r2SCAN with HSE06 band edges gives a Mg(Cu) center in CuZn3InS5 (P1, no. 1) (1a position (0.5, 0.87, 0.4), optimal growth conditions for forming this defect) (remark: further charges may be stable) a ΔEf(q = +1) with the Fermi energy at the VBM of -0.95 eV and a ΔEf(q = -1) with the Fermi energy at the VBM of 3.43 eV. r²SCAN predicts that the (1 0 0) surface of NaPb4LaSe6 (I41/amd, no. 141) has a surface ionization potential of 4.68 eV. G0W0@r2SCAN gives Na2In3Ge (Cm, no. 8) a hot-electron lifetime at 2 eV (G0W0) of 7.5 fs, a G0W0 electron inelastic mean free path at 2 eV of 5.2 nm, a G0W0 electron inelastic mean free path at 5 eV of 1.6 nm, a G0W0 hole lifetime at 2 eV of 5.3 fs and a G0W0 hole inelastic mean free path at 2 eV of 2.8 nm. r2SCAN+U gives FeScIn2O6 (R3, no. 146) an average frequency weighted by the Fe partial VDOS of 245 1/cm, an average frequency weighted by the Sc partial VDOS of 284 1/cm, an average frequency weighted by the In partial VDOS of 170 1/cm and an average frequency weighted by the O partial VDOS of 424 1/cm. r²SCAN gives Ba2HfTiS6 (R-3m, no. 166) an electron effective mass mn* (density of states) of 0.28 mₑ, a conduction-band effective DOS at 300 K of 3.7e+18 cm⁻³, an energy separation to the next conduction band of 0.46 eV, a mh* of 0.76 mₑ, a density of states effective mass of holes of 0.77 mₑ and a 300 K effective density of valence-band states NV of 1.7e+19 cm⁻³. MACE-MPA-0 (machine-learned potential) gives Mg2Zn2STe3 (Pmm2, no. 25) a lowest q = 0 optical phonon frequency ν_opt (minus sign if imaginary) of 43.21 1/cm. r2SCAN+SOC predicts that YSc2In3Se6 (C2/m, no. 12) (remark: The undoped crystal's own electrons and holes change the coefficient by 10 μV/K or more up to 10¹⁸ per cm³ at 600 K and up to 10¹⁹ at 900 K, and the second set's often at heavier doping and lower temperature too. Those values hang on the gap, and on giving electrons and holes the same relaxation time. r2SCAN usually makes a gap too narrow) has a thermopower of the undoped material at 300 K assuming DOS-proportional scattering of 748 μV K⁻¹, a thermopower of the undoped material at 600 K assuming DOS-proportional scattering of 369 μV K⁻¹ and a thermopower of the undoped material at 900 K assuming DOS-proportional scattering of 245 μV K⁻¹. r2SCAN+SOC gives Ba2SrBN3 (P4/mmm, no. 123) (remark: The undoped crystal's own electrons and holes change the coefficient by 10 μV/K or more up to 10¹⁸ per cm³ at 900 K, and the second set's often at heavier doping and lower temperature too. Those values hang on the gap, and on giving electrons and holes the same relaxation time. r2SCAN usually makes a gap too narrow) a thermopower of the undoped material at 600 K assuming DOS-proportional scattering of -890 μV K⁻¹ and a thermopower of the undoped material at 900 K assuming DOS-proportional scattering of -614 μV K⁻¹. HSE06+D3 predicts that Bi2Te3 (P-3m1, no. 164) (ε_biax = +1% in the (0001) plane) has a cell volume per atom of 36.0 Å3/atom. Measurements on unstrained Bi2Te3 (R-3m) find a volume of 33.87 Å³/atom (diffraction). r2SCAN+SOC predicts that holes in the valence band of beta-ZrSi (Cmcm, no. 63) (remark: The undoped crystal's own electrons and holes change the coefficient by 10 μV/K or more up to 10²¹ per cm³ at 300 K, up to 10²¹ at 600 K and up to 10²¹ at 900 K, and the second set's often at heavier doping and lower temperature too. Those values, of which some even have their sign reversed, hang on the overlap, and on giving electrons and holes the same relaxation time. HSE06 gives these bands no gap) has a Seebeck coefficient (1e+18 cm⁻³ doping, 300 K) of -12 μV K⁻¹, a Seebeck coefficient (1e+19 cm⁻³ doping, 300 K) of -12 μV K⁻¹, a Seebeck coefficient (1e+20 cm⁻³ doping, 300 K) of -12 μV K⁻¹ and a Seebeck coefficient (1e+21 cm⁻³ doping, 300 K) of -13 μV K⁻¹. r2SCAN+SOC predicts that LaCoC2 (Cc) (remark: The undoped crystal's own electrons and holes change the coefficient by 10 μV/K or more up to 10²⁰ per cm³ at 300 K, up to 10²¹ at 600 K and up to 10²¹ at 900 K, and the second set's often at heavier doping and lower temperature too. Those values, of which some even have their sign reversed, hang on the gap, and on giving electrons and holes the same relaxation time. r2SCAN usually makes a gap too narrow. HSE06 gives these bands a gap of 0.31 eV) has an electrical conductivity per relaxation time σ/τ of the undoped material in its most conductive direction at 300 K of 5.4 ×10¹⁸ per Ω m s, an electrical conductivity per relaxation time σ/τ of the undoped material in its most conductive direction at 600 K of 15 ×10¹⁸ per Ω m s, an electrical conductivity per relaxation time σ/τ of the undoped material in its most conductive direction at 900 K of 25 ×10¹⁸ per Ω m s, an undoped σ/τ along the second-best conducting axis at 300 K of 3.7 ×10¹⁸ per Ω m s, an undoped σ/τ along the second-best conducting axis at 600 K of 11 ×10¹⁸ per Ω m s and an undoped σ/τ along the second-best conducting axis at 900 K of 21 ×10¹⁸ per Ω m s. r2SCAN+U gives Co2SiO4 (Imma) an electron effective mass along [100] of 5.6 mₑ and an electron effective mass me* along the c direction of 26 mₑ. r2SCAN+rVV10 gives GaAlSe3 (Cc, no. 9) (temperature: 300 K) a frequency at 50% cumulative lattice thermal conductivity of 39 1/cm and a frequency at 90% cumulative lattice thermal conductivity of 83 1/cm. r²SCAN predicts that PdGe (P63/mmc, no. 194) has an avg. Bader vol. (Pd) of 17.7 Å^3 and an avg. Bader vol. (Ge) of 16.0 Å^3. HSE06+SOC predicts that LaAuSb2 (P4/nmm, no. 129) has an intrinsic σ/τ along the a axis at 300 K of 570 ×10¹⁸ per Ω m s, an intrinsic σ/τ along the a axis at 600 K of 560 ×10¹⁸ per Ω m s, an intrinsic σ/τ along the a axis at 900 K of 550 ×10¹⁸ per Ω m s, a ratio of c-axis electrical conductivity to relaxation time at 300 K without doping of 43 ×10¹⁸ per Ω m s, a ratio of c-axis electrical conductivity to relaxation time at 600 K without doping of 46 ×10¹⁸ per Ω m s and a ratio of c-axis electrical conductivity to relaxation time at 900 K without doping of 49 ×10¹⁸ per Ω m s. HSE gives PuS2Br2 (C2/m) a theoretical direct gap Eg^dir of 1.43 eV.